DFT (PBEsol) gives BaIrGaO6 (P312) (remark: without LO-TO splitting) a top zone-centre optical mode of 728 cm-1.
r2SCAN+rVV10 predicts that LiGa(NH2)4 (P21) (remark: without LO-TO splitting) has a top zone-centre optical mode of 3568 cm-1.
r2SCAN meta-GGA gives barium zinc niobate (P-3m1) (remark: without LO-TO splitting) a top zone-centre optical mode of 785 cm-1. Experimentally, Ba3ZnNb2O9 (P-3m1) has a highest zone-centre phonon of 783.7 cm⁻¹ (powder, 295 K, Raman).
r2SCAN+D3(BJ) predicts that ZnBiI (Cmcm) (remark: without LO-TO splitting) has a top zone-centre optical mode of 191 cm-1.
DFT (PBEsol) predicts that Zr3Rh2PdAl3 (P-62m) (remark: without LO-TO splitting) has a top zone-centre optical mode of 331 cm-1.
MACE-MPA-0 (machine-learned potential) predicts that Ca2CdSnN (P4/mmm) (remark: without LO-TO splitting) has a top zone-centre optical mode of 398 cm-1.
r2SCAN meta-GGA predicts that In3PAs2 (I-4m2) (remark: without LO-TO splitting) has a top zone-centre optical mode of 303 cm-1.
r2SCAN meta-GGA predicts that rock-salt InN (Fm-3m) (+1% uniaxial strain along [111]) (remark: without LO-TO splitting) has a top zone-centre optical mode of 276 cm-1. Experimentally, InN (F-43m) has a highest zone-centre phonon of 457 cm⁻¹ (film, Raman scattering).
DFT (PBEsol) predicts that ScZrRuCo (F-43m) (remark: without LO-TO splitting) has a top zone-centre optical mode of 259 cm-1.
r2SCAN meta-GGA predicts that Nb6Zn7 (R-3m) (remark: without LO-TO splitting) has a top zone-centre optical mode of 298 cm-1.
DFT (PBEsol) gives LaGaAsF (P4/nmm) (remark: without LO-TO splitting) a top zone-centre optical mode of 279 cm-1.
r2SCAN meta-GGA predicts that Mg6In2N (Fm-3m) (remark: without LO-TO splitting) has a top zone-centre optical mode of 442 cm-1.
PET-OMAD-S (machine-learned potential) predicts that AuAgC4N4 (P2/c) (remark: doubtful: it relaxed to a cell whose proportions differ from the given one's by over 8%; without LO-TO splitting) has a top zone-centre optical mode of 2237 cm-1.
DFT (PBEsol) gives Au3Zn (Cmmm) (remark: without LO-TO splitting) a top zone-centre optical mode of 179 cm-1.
r2SCAN meta-GGA gives CsYSSe (R3m) (remark: without LO-TO splitting) a top zone-centre optical mode of 253 cm-1.
r2SCAN meta-GGA predicts that half-Heusler TiCoAs (at a pressure of 12 GPa) (remark: without LO-TO splitting) has a top zone-centre optical mode of 324 cm-1.
HSE06 hybrid DFT predicts that YZr2Al (P4/mmm) (remark: without LO-TO splitting) has a top zone-centre optical mode of 229 cm-1.
r2SCAN meta-GGA gives SrZnO2 (Cmcm) (remark: without LO-TO splitting) a top zone-centre optical mode of 657 cm-1.
rVV10 predicts that tin monophosphide (C2/m) (remark: without LO-TO splitting) has a top zone-centre optical mode of 294 cm-1.
WC predicts that Sr2AuAs (Fm-3m) (on the lattice of Ba2AuAs) (remark: without LO-TO splitting) has a top zone-centre optical mode of 109 cm-1.
r2SCAN meta-GGA predicts that LaHf2Zn3In6 (C2/m) (remark: without LO-TO splitting) has a top zone-centre optical mode of 206 cm-1.
r2SCAN meta-GGA predicts that Ti4IrAu (P4/mmm) (remark: without LO-TO splitting) has a top zone-centre optical mode of 342 cm-1.
r2SCAN meta-GGA predicts that BaNp(PO4)2 (C2/c) (remark: without LO-TO splitting) has a top zone-centre optical mode of 1093 cm-1.
DFT (PBEsol) predicts that RhAsSe (P213) (at 20 GPa) (remark: without LO-TO splitting) has a top zone-centre optical mode of 330 cm-1.